When tetragonal yttrium niobate (I41/a) (+2% (001) biaxial strain) is calculated with r2SCAN, the computed bandgap is 4.27 eV. Experimentally, YNbO4 (C2/c) has an optical gap of 4.4 eV (at an unstated temperature, from Tauc plots of transmittance, on a single crystal). When the (11-20) ordered In0.25Al0.75P0.5Sb0.5 surface (P3m1) (4.2 Å thick) is calculated with HISS+SOC, the computed bandgap is 2.53 eV. We ran r2SCAN on Co2CrAl (P4/mmm) and found that its computed bandgap is 0.00 eV. In the lab, Co2CrAl (L2_1, Fm-3m) shows a band gap of 0 eV (metallic, no gap). We ran HSE06 on Pd5SrGe3 (Cmcm) and found that its computed bandgap is 0.00 eV. We ran DD-RSH-CAM on K2CsAsO4 (I-42m) (at 5 GPa) and found that its computed bandgap is 8.37 eV. We ran r²SCAN+U on Fe4NiLi3O8 (P-4m2) and found that its computed bandgap is 0.23 eV. When InGa2AlAs4 (Amm2) is calculated with r2SCAN, the computed bandgap is 0.83 eV. When a sheet of H2Cd2O3 (P-3m1) (1 layer) is calculated with rVV10, the computed bandgap is 0.88 eV. We ran HSE06 on Pd2Cr3 (I4/mmm) and found that its computed bandgap is 0.00 eV. When AgYBaSe3 (P21/m) is calculated with HSE06, the computed bandgap is 1.70 eV. When AuPF6 (Fm-3m) is calculated with HSE06, the computed bandgap is 3.43 eV. When Rh2CoFeAs4 (Cc) is calculated with PBEsol+DMFT, the computed bandgap is 0.00 eV.